We ran r²SCAN on ZnCu2B2O6 (space group P21/c) and found that its elastic shear modulus is 39.2 GPa, its E is 101 GPa, its Poisson's coefficient ν is 0.29, its ρ_calc is 4.61 g/cm3, its bulk modulus −V(∂P/∂V) is 36.4 GPa and its A^U is 7.7.

When the (100) surface of MgHg2S3 (space group Imm2) (ending in MgHg2S3 over MgHg2S3, from the bulk band edges) is calculated with HSE06, the surface EA is 4.81 eV.

When AlLaSr2O5 (space group Ima2) is calculated with an estimate of Ce³⁺'s light (PBEsol ΔSCF and a learned potential's force constants, scaled to measurement), the est. Ce(III) 5d-to-4f transition energy in emission is 2.54 eV.

We ran r²SCAN on MgCoC (space group P4/nmm) and found that its V/N is 12.2 Å3/atom.

When Fe4Ba4O11 (space group Amm2) is calculated with r²SCAN, the bulk modulus is 116 GPa.

When HgCdTeS (space group R3m) is calculated with r²SCAN+rVV10, the density of states at the Fermi level with spin-orbit coupling is 0.00 per eV per atom.

When Bi3Sc4Se (space group Cmmm) is calculated with Eliashberg theory (on r²SCAN's linear response, with PBEsol's spin-orbit correction), the r2SCAN electronic specific heat coefficient γ, including any spin-orbit correction is 8.96 mJ/(mol K²), the anisotropic Eliashberg Tc (r2SCAN, with any spin-orbit correction) is 0.0 K, the electron-phonon coupling constant λ is 0.26, the isotropic Eliashberg Tc is 0.0 K, the electron–phonon coupling constant times mean square phonon energy (r2SCAN, including any spin–orbit correction) is 84 meV² and the Allen-Dynes logarithmic average frequency ωln (r2SCAN, any SOC correction included) is 15.5 meV.

We ran HSE06 on cubic lanthanum indium oxide and found that its V/N is 14.1 Å3/atom. As measured, LaInO3 (Pnma) has a volume of 13.97 Å³/atom (295 K, diffraction).

We ran r²SCAN on YPdCuZn (space group R3m) and found that its bare intraband plasma frequency ħω_p is 5.93 eV, its lowest bare plasma energy over all polarisations is 4.10 eV, its position of the lowest plasmon resonance is 12.63 eV, its Q_LSP (−ε′/ε″) at 633 nm is 0.66, its absorptance averaged over the solar spectrum in the opaque limit is 32 % and its luminous transmittance T_lum for a 10 nm thin film is 40 %.

When BT2 (space group C2) is calculated with r²SCAN (remark: signs depend on the cell's orientation), the piezoelectric stress coefficient e14 is -0.14 C/m², the piezoelectric stress coefficient e16 is -0.09 C/m², the piezoelectric stress coefficient e21 is -0.15 C/m², the piezoelectric stress coefficient e22 is -1.65 C/m², the piezoelectric stress coefficient e23 is -0.16 C/m² and the piezoelectric stress coefficient e25 is -0.02 C/m².

We ran r²SCAN+rVV10 with HSE06 band edges on a Te vacancy defect in Bi4GeTe7 (space group P-3m1) (2d site at (1/3, 2/3, 0.65), at the chemical potential limit minimizing the defect formation energy) (remark: further charges may be stable) and found that its ΔHf (EF = E_VBM + Eg/2) is 1.51 eV.

We ran r²SCAN with spin–orbit coupling on Cs2Se3 (space group Cmc21) (remark: The undoped crystal's own electrons and holes change the coefficient by 10 μV/K or more up to 10¹⁹ per cm³ at 900 K, and the second set's often at heavier doping and lower temperature too. Those values, of which some even have their sign reversed, hang on the gap, and on giving electrons and holes the same relaxation time. r2SCAN usually makes a gap too narrow. HSE06 gives these bands a gap of 1.63 eV) and found that its conductivity-to-relaxation-time ratio (undoped, a direction, 600 K) is 0.0010 ×10¹⁸ per Ω m s, its conductivity-to-relaxation-time ratio (undoped, a direction, 900 K) is 0.050 ×10¹⁸ per Ω m s, its ratio of c-axis electrical conductivity to relaxation time at 600 K without doping is 0.00063 ×10¹⁸ per Ω m s and its ratio of c-axis electrical conductivity to relaxation time at 900 K without doping is 0.030 ×10¹⁸ per Ω m s.

We ran r²SCAN+U on MnScThO5 (space group P-1) (remark: the magnetic order is undecided) and found that its energetic preference for ferromagnetism over the lowest-lying alternative ordering is -12 meV per magnetic atom.

When MgLaSb2 (space group P4/nmm) is calculated with r²SCAN+rVV10, the elastic shear modulus is 32.1 GPa, the E is 80.6 GPa, the Poisson's coefficient ν is 0.25, the ρ_calc is 6.05 g/cm3, the bulk modulus −V(∂P/∂V) is 54.7 GPa and the A^U is 0.08.

When CaGa4O7 (space group C2/c) is calculated with HSE06, the magnetic moment per atom is 0.00 Bohr magnetons per atom.

We ran r²SCAN on ZnCu5 (space group C2/m) and found that its first-neighbor distance r(Cu–Cu) is 2.53 Å and its nearest-neighbour Cu–Zn distance is 2.55 Å.